Simulation summary

## La$_4$Si$_2$Sb (I-42d)
r²SCAN results
remark: metallic, and in good metals electrons carry most of the heat
Pugh ratio (K/G): 1.88
longitudinal speed of sound: 3.98 km s⁻¹
transverse speed of sound: 2.22 km s⁻¹
mean sound speed: 2.47 km s⁻¹
Debye characteristic temperature: 236 K
κ$_{ph}$,min: 0.48 W/(m·K)

## K4CdAs2 (R-3m)
r²SCAN with spin–orbit coupling results
remark: The undoped crystal's own electrons and holes change the coefficient by 10 μV/K or more up to 10¹⁹ per cm³ at 900 K, and the second set's often at heavier doping and lower temperature too. Those values, of which some even have their sign reversed, hang on the gap, and on giving electrons and holes the same relaxation time. r2SCAN usually makes a gap too narrow. HSE06 gives these bands a gap of 1.28 eV
undoped electrical conductivity over relaxation time along the a axis at 600 K: 0.00067 ×10¹⁸ per Ω m s
undoped electrical conductivity over relaxation time along the a axis at 900 K: 0.029 ×10¹⁸ per Ω m s
relaxation-time-normalized electrical conductivity of the undoped crystal parallel to the c axis at 600 K: 0.00086 ×10¹⁸ per Ω m s
relaxation-time-normalized electrical conductivity of the undoped crystal parallel to the c axis at 900 K: 0.038 ×10¹⁸ per Ω m s

## AlGa$_4$Pd (I4/mcm)
r²SCAN results
volume: 16.9 Å^3/atom

## HgCd$_2$SSe$_2$ (P3m1)
r²SCAN+SOC results
remark: doubtful: the gap is so narrow that the bands may be inverted
CBM effective mass: 0.05 m_e

## Ag$_2$SrBr$_4$ (C2/m)
r²SCAN+rVV10 results
EFG tensor eigenvalue V$_{zz}$ for Ag: 8.66 ×10²¹ V/m²
EFG asymmetry parameter η at the Ag site: 0.17
EFG tensor eigenvalue V$_{zz}$ for Sr: 2.98 ×10²¹ V/m²
EFG asymmetry parameter η at the Sr site: 0.59
Sr NQCC (absolute value): 22.0 MHz
highest nuclear quadrupole resonance frequency of strontium: 3.56 MHz

## CsRb2TiCl6 (Pmmn)
r²SCAN+U+rVV10 results
Curie-Weiss temperature θ$_{CW}$: -0.53 K

## CdTe (Pnma)
r²SCAN+rVV10 shifted to the HSE06 gap results
theoretical absorption onset relative to the band gap: 0.55 eV
optical absorption edge at 10 μm⁻¹ (direct transitions only): 2.39 eV
589 nm absorption coefficient due to k-conserving transitions: 5.5 per μm
maximum theoretical PV efficiency for a 0.5-micrometer-thick absorber (direct absorption only): 17.7 %

## RbTlBiF6 (P21/c)
r²SCAN results
theoretical density: 6.37 g cm⁻³
formation energy ΔE$_{cp}$ relative to the most competing phases: 26 meV atom⁻¹
cohesive energy: 3.66 eV per atom

## Ag$_7$Ge (Fm-3m)
r²SCAN results
density of states at the Fermi energy: 0.27 per eV per atom

## Hf6IrSn (R-3)
r²SCAN results
average imaginary part of the interband relative permittivity (800–2500 nm): 43

## Rb2TlGaF6 (Fm-3m)
r²SCAN results
EFG tensor eigenvalue V$_{zz}$ for Rb: 0.00 ×10²¹ V/m²
EFG tensor eigenvalue V$_{zz}$ for Tl: 0.00 ×10²¹ V/m²
EFG tensor eigenvalue V$_{zz}$ for Ga: 0.00 ×10²¹ V/m²
EFG tensor eigenvalue V$_{zz}$ for F: 8.25 ×10²¹ V/m²
EFG asymmetry parameter η at the F site: 0.00

## Rh3Zn2Sb (P-3m1)
PBEsol results
softest optical mode frequency at q = 0 (negative if unstable): 110.3 cm⁻¹

## Cu6Zn6Al (Fmm2), (010) surface
r²SCAN results
work function φ: 4.72 eV

## Mg6Sn2Ge (Immm)
r²SCAN results
average vibrational frequency of the magnesium atoms: 203 cm⁻¹
average vibrational frequency of the tin atoms: 112 cm⁻¹
average vibrational frequency of the germanium atoms: 139 cm⁻¹

## Mg$_2$Sc$_2$Y(1 0 0) (Cmcm)
PBEsol results
surface energy γ: 1.11 J/m^2

## KFe2As2 (I4/mmm)
r²SCAN results
Pugh ratio (K/G): 1.57
longitudinal speed of sound: 3.80 km s⁻¹
transverse speed of sound: 2.23 km s⁻¹
mean sound speed: 2.47 km s⁻¹
Debye characteristic temperature: 264 K
κ$_{ph}$,min: 0.59 W/(m·K)
experimental value: Debye temperature 224 K (single crystal, calorimetric, relaxation calorimetry)

## Mg$_4$LuKS$_6$ (R-3m), temperature: 300
HSE06 results
κ$_L$ along c at room temperature (HSE06, phonon BTE): 1.97 W/(m·K)

## glassy W$_{0.68}$Zr$_{0.32}$
r²SCAN results
remark: a learned potential made the glass
mass per unit volume: 13.8 g cm⁻³

## V3WMn2 (P4/mmm)
r²SCAN results
orbital-resolved DOS at E$_F$ for V 3d (eV⁻¹ per V atom): 0.30
orbital-resolved DOS at E$_F$ for W 5d (eV⁻¹ per W atom): 0.22
orbital-resolved DOS at E$_F$ for Mn 3d (eV⁻¹ per Mn atom): 0.25

## In$_8$Mg$_3$ (C2/m)
r²SCAN results
modulus of elasticity in shear: 9.4 GPa
E-modulus: 26.5 GPa
negative ratio of transverse to axial strain: 0.40
theoretical density: 6.17 g cm⁻³
K: 44.8 GPa
universal elastic anisotropy index: 0.17

## Ca2Pd2Sn (C2/c), (11-1) surface
r²SCAN results
surface energy γ: 0.90 J/m^2

## YTaB4 (P6/mmm), (0001) surface
r²SCAN results
surface energy γ: 2.69 J/m^2

## Hf2Ru3Sb2 (R3m)
r²SCAN results
largest ω$_{LO}$ among the polar modes: 260 cm⁻¹

## Y2AsS (R-3m)
r²SCAN results
density of states at the Fermi energy: 0.30 per eV per atom

## BaCaGeO4 (P21/m), electrons
HSE06 with spin–orbit coupling results
Seebeck coefficient α for a doping density of 1e+18/cm³ at 600 K: -481 μV K⁻¹
Seebeck coefficient α for a doping density of 1e+19/cm³ at 600 K: -286 μV K⁻¹
Seebeck coefficient α for a doping density of 1e+20/cm³ at 600 K: -116 μV K⁻¹

## GaZnPdSr (R3m)
r²SCAN results
bare plasma frequency ω$_{pl}$: 4.72 eV
Fermi velocity v$_F$ (rms): 6.26 ×10⁵ m/s
ρλ: 17.9 ×10⁻¹⁶ Ω m²
lowest Drude plasma frequency: 1.93 eV
max. plasma freq.: 5.61 eV
ρλ product along the best axis: 13.6 ×10⁻¹⁶ Ω m²

## AgHg2GaTe4 (I-4)
HSE06 results
volume: 33.0 Å^3/atom

## In$_7$Pd$_2$Ca (I4/mmm), neutral V$_\text{In}$ defect (5-fold site), 30-atom cell, μ$_i$ = μ$_i$(pure element)
PBEsol results
E$_f$: 1.33 eV

## La$_2$CaO$_4$ (Cmce)
HSE06 results
theoretical electronic band gap: 4.82 eV

## Ni2In-type CaF$_2$ (P6$_3$/mmc), CB electrons
HSE06 with spin–orbit coupling results
Seebeck coefficient α for a doping density of 1e+18/cm³ at 900 K: -576 μV K⁻¹
Seebeck coefficient α for a doping density of 1e+19/cm³ at 900 K: -379 μV K⁻¹
Seebeck coefficient α for a doping density of 1e+20/cm³ at 900 K: -191 μV K⁻¹

## PtPd$_4$CoTiSc (P4/mmm)
r²SCAN results
magnetization M: 0.18 μB/atom

## SnZrSrBaO$_6$ (F-43m)
HSE06 results
electronic contribution to the dielectric constant: 3.94
optical refractive index: 1.99
birefringence Δn: 0.000
normal-incidence reflectance below the band gap: 0.109
α$_{el}$: 16.7 Å³ per formula unit